Simulation summary

PBEsol+DMFT predicts that PdPtCu2O4 (P2/m) has an electronic heat capacity coefficient γ of 35.984 mJ/(mol K²). r²SCAN gives Pt2Cu2Ge (No. 166) an energy above hull of 51 meV/atom, a cohesive energy of 4.85 eV/atom, a states at Fermi level of 0.19 per eV per atom, an unenhanced Sommerfeld coefficient of 2.30 mJ/(mol K²), a density of 14.27 g/cm³ and a formation energy with spin-orbit coupling of -0.220 eV/atom. r²SCAN gives Ti4GaC3 MAX phase an isochoric heat capacity (50 K) of 15.2 J/(mol K), an isochoric heat capacity (100 K) of 50.4 J/(mol K), an isochoric heat capacity (200 K) of 111.2 J/(mol K), an isochoric heat capacity (298 K) of 146.4 J/(mol K), an isochoric heat capacity (600 K) of 183.2 J/(mol K) and an isochoric heat capacity (1000 K) of 193.6 J/(mol K). r²SCAN+rVV10 predicts that Sn3WO6 (No. 15) has a vibrational entropy (50 K) of 35 J/(mol K), a vibrational entropy (100 K) of 90 J/(mol K), a vibrational entropy (200 K) of 185 J/(mol K), a vibrational entropy (298 K) of 259 J/(mol K), a vibrational entropy (600 K) of 413 J/(mol K) and a vibrational entropy (1000 K) of 535 J/(mol K). PBEsol+DMFT at 600 K with a fixed double counting predicts that TiTaAlC (No. 164) has a magnetic ions' share of the states at the poorer edge of the gap by DMFT, taken as 0 if there is no gap or a wide band sets it of 0.00 % and an electronic heat capacity coefficient by DMFT of 2.52 mJ/(mol K²). r²SCAN predicts that SrHf2S4 (No. 63) has an energy above hull of 79 meV/atom, a cohesive energy of 5.67 eV/atom, a states at Fermi level of 0.28 per eV per atom, an unenhanced Sommerfeld coefficient of 4.69 mJ/(mol K²), a density of 6.42 g/cm³ and a formation energy with spin-orbit coupling of -1.902 eV/atom. r²SCAN predicts that ZrNbGe (No. 129) has an energy above hull of 12 meV/atom, a cohesive energy of 6.10 eV/atom, a states at Fermi level of 0.41 per eV per atom, an unenhanced Sommerfeld coefficient of 2.91 mJ/(mol K²) and a density of 7.60 g/cm³. r²SCAN predicts that Hf3Co2Ni3 (No. 189) has an energy above hull of 175 meV/atom, a cohesive energy of 5.59 eV/atom, a states at Fermi level of 0.63 per eV per atom, an unenhanced Sommerfeld coefficient of 11.92 mJ/(mol K²), a density of 11.95 g/cm³ and a formation energy with spin-orbit coupling of -0.290 eV/atom. r²SCAN+rVV10 predicts that TaIrTe4 (No. 8) has an energy above hull of 9 meV/atom, a cohesive energy of 4.74 eV/atom, a states at Fermi level of 0.07 per eV per atom, an unenhanced Sommerfeld coefficient of 1.02 mJ/(mol K²), a density of 9.12 g/cm³ and a formation energy with spin-orbit coupling of -0.398 eV/atom. r²SCAN gives YbHgF4 (No. 123) an energy above hull of 185 meV/atom, a cohesive energy of 4.02 eV/atom, a states at Fermi level of 0.96 per eV per atom, an unenhanced Sommerfeld coefficient of 13.56 mJ/(mol K²), a density of 8.50 g/cm³ and a formation energy with spin-orbit coupling of -3.016 eV/atom. r²SCAN predicts that Hf3CrB7 (No. 63) has an energy above hull of 53 meV/atom, a cohesive energy of 6.89 eV/atom, a states at Fermi level of 0.15 per eV per atom, an unenhanced Sommerfeld coefficient of 4.0 mJ/(mol K²), a density of 10.22 g/cm³ and a formation energy with spin-orbit coupling of -0.899 eV/atom. r²SCAN predicts that LaCuAl3 (No. 107) has a vibrational entropy (50 K) of 11.0 J/(mol K), a vibrational entropy (100 K) of 42.5 J/(mol K), a vibrational entropy (200 K) of 102.5 J/(mol K), a vibrational entropy (298 K) of 146.0 J/(mol K), a vibrational entropy (600 K) of 229.0 J/(mol K) and a vibrational entropy (1000 K) of 292.0 J/(mol K). r²SCAN gives amorphous Fe73Nb14Ta13 (remark: a learned potential made the glass; some cells are partly ordered) a vibrational entropy at 300 K of 3.82 k_B per atom and a zero-point energy of 33.8 meV/atom. PBEsol+DMFT predicts that Fe2Zr2CSi2 (No. 12) has an electronic heat capacity coefficient γ of 8.435 mJ/(mol K²). r²SCAN predicts that Au2P3 (No. 12) has an energy above hull of 0.0 meV/atom, a cohesive energy of 3.57 eV/atom, a states at Fermi level of 0.015 per eV per atom, an unenhanced Sommerfeld coefficient of 0.20 mJ/(mol K²), a density of 8.42 g/cm³ and a formation energy with spin-orbit coupling of -0.164 eV/atom. In experiments on it, the formation enthalpy is -0.202 eV/atom (298 K). r²SCAN+rVV10, harmonic, at constant volume gives SrIn2As2 (P63/mmc) a harmonic heat capacity at 298 K by r2SCAN of 120.0 J/(mol K). r²SCAN predicts that La4FeGa (No. 2) has an energy above hull of 111 meV/atom, a cohesive energy of 4.01 eV/atom, a states at Fermi level of 0.83 per eV per atom, an unenhanced Sommerfeld coefficient of 11.70 mJ/(mol K²) and a density of 6.36 g/cm³. PBEsol+DMFT gives MoVPt2Se8 (No. 3) an electronic heat capacity coefficient γ of 19.28 mJ/(mol K²). r²SCAN+rVV10 predicts that NiSeCl (No. 59) has an energy above hull of 117 meV/atom, a cohesive energy of 3.60 eV/atom, a states at Fermi level of 0.32 per eV per atom, an unenhanced Sommerfeld coefficient of 2.28 mJ/(mol K²) and a density of 5.00 g/cm³. r²SCAN gives KGaH4 (No. 62) a vibrational entropy (50 K) of 20.4 J/(mol K), a vibrational entropy (100 K) of 48.6 J/(mol K), a vibrational entropy (200 K) of 89.4 J/(mol K), a vibrational entropy (298 K) of 120.0 J/(mol K), a vibrational entropy (600 K) of 189.0 J/(mol K) and a vibrational entropy (1000 K) of 251.4 J/(mol K). PET-OMAD-S (machine-learned potential) predicts that rock-salt CsF (No. 225) has a mean linear thermal expansion coefficient at 300 K of 36.78 10⁻⁶/K, a mean Grüneisen parameter at 300 K of 1.816, a heat capacity at constant pressure at 300 K of 51.56 J/(mol K) and an entropy at 298.15 K of 94.02 J/(mol K). When it is measured, the linear thermal expansion coefficient is 32 10⁻⁶/K (298 K), the Grüneisen parameter is 1.49 (expansion), the heat capacity is 51.1 J/(mol K) (298 K) and the standard entropy is 92.8 J/(mol K) (298.15 K, evaluated compilation). PBEsol+DMFT predicts that Y3CoC4 (No. 12) has an electronic heat capacity coefficient γ of 4.936 mJ/(mol K²). r²SCAN predicts that Hf3ZrSi2 (No. 42) has an energy above hull of 3 meV/atom, a cohesive energy of 6.48 eV/atom, a states at Fermi level of 0.40 per eV per atom, an unenhanced Sommerfeld coefficient of 5.70 mJ/(mol K²), a density of 10.08 g/cm³ and a formation energy with spin-orbit coupling of -0.797 eV/atom. PBEsol+DMFT gives ScHfTi2C4 (No. 10) an electronic heat capacity coefficient γ of 5.616 mJ/(mol K²).